Simulation summary

Calculations on Bi2NiPtO6 (space group R3) (at 300 K) with r2SCAN+U yield a κ$_{lat}$ of 4.9 W/m-K, an isotopically pure lattice thermal conductivity of 4.9 W/m-K, a κ$_{L}$ at 100 nm grain size of 2.9 W/m-K, a lattice thermal diffusivity of 1.8 mm²/s, a C$_{V}$ of 2.69 MJ/(m³ K) and a heat-capacity-weighted phonon–phonon linewidth in per cent of frequency of 3.4.
With r2SCAN shifted to the HSE06 gap with spin–orbit coupling, we obtain for Sr$_{2}$CdBiAs (space group Cmc2$_{1}$) a n (E ∥ a, λ = 589 nm) of 3.99, an index of refraction along b at a wavelength of 589 nm of 4.18 and a real part of the refractive index for E ∥ c at 589 nm of 3.90.
With r2SCAN, we obtain for VRh$_{6}$Zn (space group P4/mmm) a reflectivity (450 nm) of 75 %, a reflectivity (550 nm) of 76 %, a reflectivity (633 nm) of 75 % and a reflectivity (650 nm) of 74 %.
With LAK, we obtain for MgHg$_{2}$SSe$_{2}$ (space group Immm) (remark: doubtful: it includes the strain energy of another functional's geometry) a formation energy of -0.3 eV atom⁻¹.
Calculations on BSb (boron antimonide) (space group F-43m) with HSE06 yield a HSE06 hole DOS mass of 0.52 mₑ, a valence band complexity factor N$_{v}$*K* from HSE06 of 2.1, a minimum effective mass of holes over all directions at the HSE06 level of 0.32 mₑ, a maximum effective mass of holes over all directions with the HSE06 hybrid functional of 0.32 mₑ, a smallest HSE06-calculated vertical energy distance from the hole band to the next band near the VB edge of 0.00 eV and an assured valence-band Fermi surface complexity factor N$_{v}$*K* from HSE06 of 2.1.
With r2SCAN+rVV10, we obtain for Au (111) (Fm-3m) on top of MgGeN$_{2}$ (100) (Pna2$_{1}$) (remark: this method failed a lab check: work of separation) a work of interfacial separation of 1.57 J m⁻².
With HSE06, we obtain for ZnPd$_{5}$Al$_{4}$ (space group P4/mmm) (remark: doubtful: it includes the strain energy of another functional's geometry) a formation energy of -1.0 eV atom⁻¹.
With r2SCAN+rVV10, we obtain for CsTbS2 (space group R-3m) a √⟨u²⟩ per Cartesian component for Cs at 0 K of 0.046 Å, a √⟨u²⟩ per Cartesian component for Tb at 0 K of 0.035 Å and a √⟨u²⟩ per Cartesian component for S at 0 K of 0.052 Å.
With MN15-L, we obtain for CrPt$_{2}$In (space group P4/mmm) ((001) in-plane biaxial strain of -2.4%) a computed E$_{gap}$ of 0.0 eV.
With r2SCAN, we obtain for Ho3Tm2S6 (space group C2/m) (remark: 4f moments left out) a magnetization M of 0.0 μ_B/atom.
Calculations on XA-type Fe$_{2}$CoSi with PBEsol yield an a-axis lattice constant of 5.533 Å. In the lab, it shows a = 5.64 Å (polycrystal, 295 K, powder X-ray diffraction).
Calculations on FeSbSe (space group P2$_{1}$/c) (at 300 kelvin) with r2SCAN yield an ω at 50% κ$_{ph}$ accumulation of 70 cm^-1 and an ω at 90% κ$_{ph}$ accumulation of 132 cm^-1.
With HSE06, we obtain for Y$_{2}$NiTiO$_{6}$ (space group R3) a computed E$_{g}$ (direct) of 4.70 eV.
With rev-vdW-DF2, we obtain for La$_{2}$Zr$_{2}$BiPb (space group Imma) (remark: doubtful: it includes the strain energy of another functional's geometry) a formation energy of -0.5 eV atom⁻¹.
Calculations on the Va$_\text{As}$ defect in Ba$_{13}$Sn$_{8}$Si$_{6}$As$_{22}$ (space group I-42m) (8i site at (0.17, 0.17, 0.97)) with r2SCAN+rVV10 with HSE06 band edges yield an E$_{ZPL}$ (hole capture, initial charge -1) of 0.71 eV, a d$_{FC}$ (hole capture, initial charge state -1) of 0.38 eV, an average phonon energy for hole capture in charge state -1 of 9 meV, a lower bound on the electron–phonon coupling strength (Huang–Rhys S) for hole capture at defect charge -1 of 44.3 and a classical activation energy for non-radiative capture of a hole by the defect with charge -1 of 0.07 eV.
With the study of a defect (r2SCAN+rVV10, against HSE06's band edges, with one trapped carrier's self-interaction removed), we obtain for the Li$_\text{Zn}$ defect in ZnIBr (space group Pmmn) a dopant defect formation energy with E$_{F}$ at the centre of the gap of 0.73 eV.
With r2SCAN+rVV10, we obtain for CsK$_{2}$Np$_{3}$S$_{8}$ (space group Pc) a total spin magnetization with SOC of 7.64 μB per formula unit.
Calculations on Cs$_{2}$MoF$_{5}$ (space group P4/mmm) ((001) in-plane biaxial strain of -1.5%) with r2SCANh (remark: not the ground state) yield a largest on-site spin moment of 2.573 μ_B.
With r2SCAN, we obtain for Y6RhZn5 (space group Cmmm) an unscreened Drude plasma energy of 3.33 eV, a smallest eigenvalue of the unscreened plasma frequency tensor of 2.93 eV, a lowest plasmon frequency of 12.65 eV, a solar absorptivity of the opaque material of 45 %, a light transmittance τ$_{v}$ of a 10 nm layer of 33 % and a width of the hyperbolic frequency range of 0.00 eV.
With r2SCAN, we obtain for natrotantite (Na$_{2}$Ta$_{4}$O$_{11}$) an electron–LO-phonon coupling constant α$_{e}$ of 4.14, an E$_{b}$ (electron polaron) of 337 meV, an α$_{h}$ of 5.33, a hole-polaron binding energy E$_{b}$ of 447 meV and an average LO phonon energy of 76 meV.
Calculations on RaSn(BO3)2 (space group R-3) with r2SCAN yield a mean Bader effective charge Q$_{B}$ of Ra of 1.72 e, a mean Bader effective charge Q$_{B}$ of Sn of 2.70 e, a mean Bader effective charge Q$_{B}$ of B of 2.42 e and a mean Bader effective charge Q$_{B}$ of O of -1.54 e.
With r2SCAN, we obtain for the neutral Va$_\text{In}$ defect in Pd$_{2}$In (space group Pnma) (at the In-rich extreme) an E$_{f}$ (unrelaxed) of 2.83 eV and a change in net magnetic moment of 0.0 μ_B.
With r2SCAN, we obtain for Zn3InAlO6 (space group R3m) a 3d orbital population per Zn atom (occupied states) of 9.9, a VBM-referenced center of mass of the occupied Zn 3d partial DOS of -4.33 eV, a 5s orbital population per In atom (occupied states) of 0.5, a VBM-referenced center of mass of the occupied In 5s partial DOS of -5.05 eV, a 5p orbital population per In atom (occupied states) of 0.7 and a VBM-referenced center of mass of the occupied In 5p partial DOS of -3.46 eV.
With r2SCAN, we obtain for TiTaO$_{4}$ (space group Cmmm) (remark: the magnetic order is undecided) a maximum local magnetic moment of 0.61 μ_B, a saturation magnetisation μ_0M_s of 0.00 T, an abs((N_↑ − N_↓)/(N_↑ + N_↓)) at E$_{F}$ of 0.00 % and an energy advantage of parallel spin alignment over the best alternative arrangement of -2 meV per magnetic atom.